DFT results

At the HSE06 level, the (100) surface plane of CaFeO₂Cl (C2/m, monoclinic) (4.7 Å thick film) (remark: not the ground state) shows a maximum spin magnetic moment on a single atom of 2.541 μ_B.

According to BLYP, the (100) surface of KMnCl3 (P4/mbm) (6.9 Å film) (remark: not the ground state) has a maximum spin magnetic moment on a single atom of 4.601 μ_B.

At the r2SCAN level, La₆Ni₂In₂SbS₁₃ (P3, trigonal) (remark: not the ground state) shows a maximum spin magnetic moment on a single atom of 1.415 μ_B.

At the r2SCAN+D3(BJ) level, an ultrathin sheet of VCl₃ (C2/m, monoclinic) (2 monolayers) shows a maximum spin magnetic moment on a single atom of 1.814 μ_B.

At the MS2 level, SrCaFeN₂ (C2/m, monoclinic) shows a maximum spin magnetic moment on a single atom of 2.662 μ_B.

At the PBEsol+U level, Li₂PbMnCl₆ (P-1, triclinic) (parallel spin alignment) shows a maximum spin magnetic moment on a single atom of 4.445 μ_B.

At the r2SCAN level, Pb₂CoTeO₆ (R-3, rhombohedral) ([0001] axis strained uniaxially by +1.2%) shows a maximum spin magnetic moment on a single atom of 2.696 μ_B, an E_strain of 0.909 meV per atom and a σ (uniaxial, tension positive) of 2.056 GPa. In experiments on unstrained Pb2CoTeO6 (monoclinic ordered double perovskite, P21/c), the ordered moment is 2.43 μB (for Co, 5 K, neutron powder diffraction).